YCu<sub>4</sub>In (F-43m) by r2SCAN → formation energy per atom -0.31 eV per atom
Sc<sub>3</sub>Pd<sub>2</sub>Zn (P4/mmm) by TM → formation energy per atom -0.67 eV per atom
Sr<sub>2</sub>Cu<sub>3</sub>S<sub>2</sub>O<sub>3</sub> (Imm2) by PBEsol → formation energy per atom -1.15 eV per atom
K3SmAs2S8 (C2/c) by SCAN → formation energy per atom -1.09 eV per atom
Gd<sub>5</sub>V<sub>2</sub>O<sub>12</sub> (C2) by r2SCAN+U → formation energy per atom -3.43 eV per atom
Sc<sub>3</sub>MoC<sub>4</sub> (Immm) by r2SCAN → formation energy per atom -0.49 eV per atom
PbBiS2Br (P21/m) by r2SCAN+rVV10 → formation energy per atom -0.60 eV per atom
WSiO<sub>5</sub> (C2/c) by r2SCANh → formation energy per atom -2.54 eV per atom
HoMnPS (Cmc2<sub>1</sub>) by r2SCAN+rVV10 → formation energy per atom -1.48 eV per atom
Nb8Sn (I4/mmm) by r2SCAN+SOC → formation energy per atom -0.05 eV per atom
Zr<sub>4</sub>B<sub>3</sub>C (Pm-3m) by PBEsol → formation energy per atom -0.51 eV per atom
cubic BaZrO3 (Pm-3m) by PBEsol → formation energy per atom -3.38 eV per atom; vs experiment: formation enthalpy -1780 kJ/mol (cubic perovskite, powder, 298.15 K, emf third-law analysis combined with binary oxide data)
Rb3ReO5 (P-1) by r2SCAN → formation energy per atom -1.93 eV per atom
CaZnGa<sub>3</sub> (I-4m2) by r2SCAN → formation energy per atom -0.44 eV per atom
ordered Cs<sub>1.5</sub>K<sub>0.5</sub>ZnH<sub>4</sub> (P-3m1) by r2SCAN → formation energy per atom -0.32 eV per atom
Mg<sub>3</sub>SeS<sub>2</sub> (Pm) by MS1 → formation energy per atom -1.50 eV per atom
Nb<sub>3</sub>Al<sub>2</sub> (P4/mbm) by r2SCAN → formation energy per atom -0.33 eV per atom
ordered BaSn<sub>0.5</sub>Ge<sub>0.5</sub>O<sub>3</sub> (P2<sub>1</sub>/c) by r2SCAN → formation energy per atom -2.44 eV per atom
Zr<sub>3</sub>Mo<sub>5</sub> (Im-3m) by TM → formation energy per atom 0.07 eV per atom
ScTi2GaC (P4/mmm) by r2SCAN → formation energy per atom -0.70 eV per atom
Y2CuAu (Fm-3m) by r2SCAN → formation energy per atom -0.59 eV per atom
Ce<sub>2</sub>Ni<sub>3</sub>CuSi<sub>4</sub> (P-4m2) by r2SCAN → formation energy per atom -0.77 eV per atom
CsCl-type VFe by r2SCAN → formation energy per atom -0.06 eV per atom
Mg<sub>2</sub>BeSTe<sub>2</sub> (Imm2) by r2SCAN → formation energy per atom -0.94 eV per atom